{"formula": "Al4SiC4", "sg": "Pnma", "case": "temperature: 300, grain: 50", "xc": "Boltzmann equation in r2SCAN", "mean lattice thermal conductivity at 300 K by the Boltzmann equation in r2SCAN [W/(m K)]": 19.07, "mean width of the phonons, as a share of their frequency, at 300 K by the Boltzmann equation in r2SCAN [%]": 1.71, "share of the lattice thermal conductivity that is tunnelling between modes at 300 K by the Boltzmann equation in r2SCAN [%]": 3.81, "mean lattice thermal conductivity in r2SCAN at 300 K in grains of 50 nm [W/(m K)]": 8.8}
{"formula": "La2Zr2O5S2", "sg": "I4/mmm", "case": "temperature: 300", "xc": "Boltzmann equation in r2SCAN", "mean lattice thermal conductivity at 300 K by the Boltzmann equation in r2SCAN [W/(m K)]": 7.67, "lattice thermal conductivity in r2SCAN at 300 K in the worst direction [W/(m K)]": 4.10, "ratio of the best direction's lattice thermal conductivity to the worst's at 300 K by the Boltzmann equation in r2SCAN": 2.30, "mean width of the phonons, as a share of their frequency, at 300 K by the Boltzmann equation in r2SCAN [%]": 2.20, "share of the lattice thermal conductivity that is tunnelling between modes at 300 K by the Boltzmann equation in r2SCAN [%]": 3.00}
{"formula": "AcCdPO", "sg": "P4/nmm", "case": "temperature: 300", "xc": "Boltzmann equation in r2SCAN", "mean lattice thermal conductivity at 300 K by the Boltzmann equation in r2SCAN [W/(m K)]": 6.52, "lattice thermal conductivity in r2SCAN at 300 K in the worst direction [W/(m K)]": 2.65, "ratio of the lattice thermal conductivity in r2SCAN at 300 K in the best direction to that in the worst": 3.2, "mean width of the phonons, as a share of their frequency, in r2SCAN at 300 K [%]": 1.6, "share of the lattice thermal conductivity that is tunnelling between modes at 300 K by the Boltzmann equation in r2SCAN [%]": 1.49}
{"formula": "ZnSb2", "sg": "P21/c", "case": "temperature: 300", "xc": "Boltzmann equation in r2SCAN", "mean lattice thermal conductivity at 300 K by the Boltzmann equation in r2SCAN [W/(m K)]": 6.82, "lattice thermal conductivity in its worst direction at 300 K by the Boltzmann equation in r2SCAN [W/(m K)]": 5.75, "ratio of the best direction's lattice thermal conductivity to the worst's at 300 K by the Boltzmann equation in r2SCAN": 1.52, "mean width of the phonons, as a share of their frequency, at 300 K by the Boltzmann equation in r2SCAN [%]": 0.91, "share of the lattice thermal conductivity that is tunnelling between modes at 300 K by the Boltzmann equation in r2SCAN [%]": 1.60}
{"formula": "HfZrO4", "sg": "Cmmm", "case": "temperature: 300, grain: 20", "xc": "Boltzmann equation in r2SCAN", "mean lattice thermal conductivity at 300 K by the Boltzmann equation in r2SCAN [W/(m K)]": 19.63, "lattice thermal conductivity in its worst direction at 300 K by the Boltzmann equation in r2SCAN [W/(m K)]": 14.77, "ratio of the best direction's lattice thermal conductivity to the worst's at 300 K by the Boltzmann equation in r2SCAN": 1.86, "mean width of the phonons, as a share of their frequency, at 300 K by the Boltzmann equation in r2SCAN [%]": 1.74, "share of the lattice thermal conductivity that is tunnelling between modes at 300 K by the Boltzmann equation in r2SCAN [%]": 1.48, "mean lattice thermal conductivity in r2SCAN at 300 K in grains of 20 nm [W/(m K)]": 7.6}
{"formula": "half-Heusler TaCoSn", "case": "temperature: 300", "xc": "Boltzmann equation in r2SCAN", "mean lattice thermal conductivity at 300 K by the Boltzmann equation in r2SCAN [W/(m K)]": 23.22, "lattice thermal conductivity in its worst direction at 300 K by the Boltzmann equation in r2SCAN [W/(m K)]": 23.22, "ratio of the best direction's lattice thermal conductivity to the worst's at 300 K by the Boltzmann equation in r2SCAN": 1.00, "mean width of the phonons, as a share of their frequency, at 300 K by the Boltzmann equation in r2SCAN [%]": 0.50, "share of the lattice thermal conductivity that is tunnelling between modes at 300 K by the Boltzmann equation in r2SCAN [%]": 0.00, "experimental value": "thermal conductivity 5.7 W/(m K) (300 K, less the electrons' part)"}
{"formula": "MgSb2", "sg": "I4122", "case": "temperature: 300", "xc": "Boltzmann equation in r2SCAN+rVV10", "mean lattice thermal conductivity at 300 K by the Boltzmann equation in r2SCAN [W/(m K)]": 3.49, "lattice thermal conductivity in its worst direction at 300 K by the Boltzmann equation in r2SCAN [W/(m K)]": 3.11, "ratio of the best direction's lattice thermal conductivity to the worst's at 300 K by the Boltzmann equation in r2SCAN": 1.37, "mean width of the phonons, as a share of their frequency, at 300 K by the Boltzmann equation in r2SCAN [%]": 1.11, "share of the lattice thermal conductivity that is tunnelling between modes at 300 K by the Boltzmann equation in r2SCAN [%]": 1.45}
{"formula": "spinel MgIn2O4", "case": "temperature: 300", "xc": "Boltzmann equation in r2SCAN", "mean lattice thermal conductivity at 300 K by the Boltzmann equation in r2SCAN [W/(m K)]": 24.69, "lattice thermal conductivity in r2SCAN at 300 K in the worst direction [W/(m K)]": 24.7, "ratio of the best direction's lattice thermal conductivity to the worst's at 300 K by the Boltzmann equation in r2SCAN": 1.00, "mean width of the phonons, as a share of their frequency, at 300 K by the Boltzmann equation in r2SCAN [%]": 1.24, "share of the lattice thermal conductivity that is tunnelling between modes at 300 K by the Boltzmann equation in r2SCAN [%]": 2.17}
{"formula": "ZrSnTe3", "sg": "Fddd", "case": "temperature: 300", "xc": "Boltzmann equation in r2SCAN", "mean lattice thermal conductivity at 300 K by the Boltzmann equation in r2SCAN [W/(m K)]": 1.03, "lattice thermal conductivity in its worst direction at 300 K by the Boltzmann equation in r2SCAN [W/(m K)]": 0.71, "ratio of the best direction's lattice thermal conductivity to the worst's at 300 K by the Boltzmann equation in r2SCAN": 2.08, "mean width of the phonons, as a share of their frequency, at 300 K by the Boltzmann equation in r2SCAN [%]": 3.22, "share of the lattice thermal conductivity that is tunnelling between modes at 300 K by the Boltzmann equation in r2SCAN [%]": 14.84}
{"formula": "InSe", "sg": "Pnnm", "case": "temperature: 300", "xc": "Boltzmann equation in r2SCAN+rVV10", "mean lattice thermal conductivity at 300 K by the Boltzmann equation in r2SCAN [W/(m K)]": 3.74, "lattice thermal conductivity in its worst direction at 300 K by the Boltzmann equation in r2SCAN [W/(m K)]": 2.37, "ratio of the best direction's lattice thermal conductivity to the worst's at 300 K by the Boltzmann equation in r2SCAN": 1.96, "mean width of the phonons, as a share of their frequency, at 300 K by the Boltzmann equation in r2SCAN [%]": 1.54, "share of the lattice thermal conductivity that is tunnelling between modes at 300 K by the Boltzmann equation in r2SCAN [%]": 2.16, "experimental value": "InSe (γ, R3m): thermal conductivity 0.76 W/(m K) (along c)"}
{"formula": "Zn4TeSe3", "sg": "I-42m", "case": "temperature: 300", "xc": "Boltzmann equation in r2SCAN", "mean lattice thermal conductivity at 300 K by the Boltzmann equation in r2SCAN [W/(m K)]": 12.67, "lattice thermal conductivity in r2SCAN at 300 K in the worst direction [W/(m K)]": 12.5, "ratio of the best direction's lattice thermal conductivity to the worst's at 300 K by the Boltzmann equation in r2SCAN": 1.02, "mean width of the phonons, as a share of their frequency, at 300 K by the Boltzmann equation in r2SCAN [%]": 0.96, "share of the lattice thermal conductivity that is tunnelling between modes at 300 K by the Boltzmann equation in r2SCAN [%]": 1.25}
{"formula": "BeB2O4", "sg": "R-3", "case": "temperature: 300", "xc": "Boltzmann equation in r2SCAN", "mean lattice thermal conductivity at 300 K by the Boltzmann equation in r2SCAN [W/(m K)]": 97.14, "lattice thermal conductivity in its worst direction at 300 K by the Boltzmann equation in r2SCAN [W/(m K)]": 81.20, "ratio of the best direction's lattice thermal conductivity to the worst's at 300 K by the Boltzmann equation in r2SCAN": 1.59, "mean width of the phonons, as a share of their frequency, at 300 K by the Boltzmann equation in r2SCAN [%]": 0.22, "share of the lattice thermal conductivity that is tunnelling between modes at 300 K by the Boltzmann equation in r2SCAN [%]": 1.15}
{"formula": "In4Ga3N7", "sg": "P31", "case": "temperature: 300, grain: 20", "xc": "Boltzmann equation in r2SCAN", "mean lattice thermal conductivity at 300 K by the Boltzmann equation in r2SCAN [W/(m K)]": 37.25, "lattice thermal conductivity in its worst direction at 300 K by the Boltzmann equation in r2SCAN [W/(m K)]": 36.96, "ratio of the best direction's lattice thermal conductivity to the worst's at 300 K by the Boltzmann equation in r2SCAN": 1.02, "mean width of the phonons, as a share of their frequency, at 300 K by the Boltzmann equation in r2SCAN [%]": 0.28, "share of the lattice thermal conductivity that is tunnelling between modes at 300 K by the Boltzmann equation in r2SCAN [%]": 0.68, "mean lattice thermal conductivity in grains of 20 nm at 300 K by the Boltzmann equation in r2SCAN [W/(m K)]": 4.21}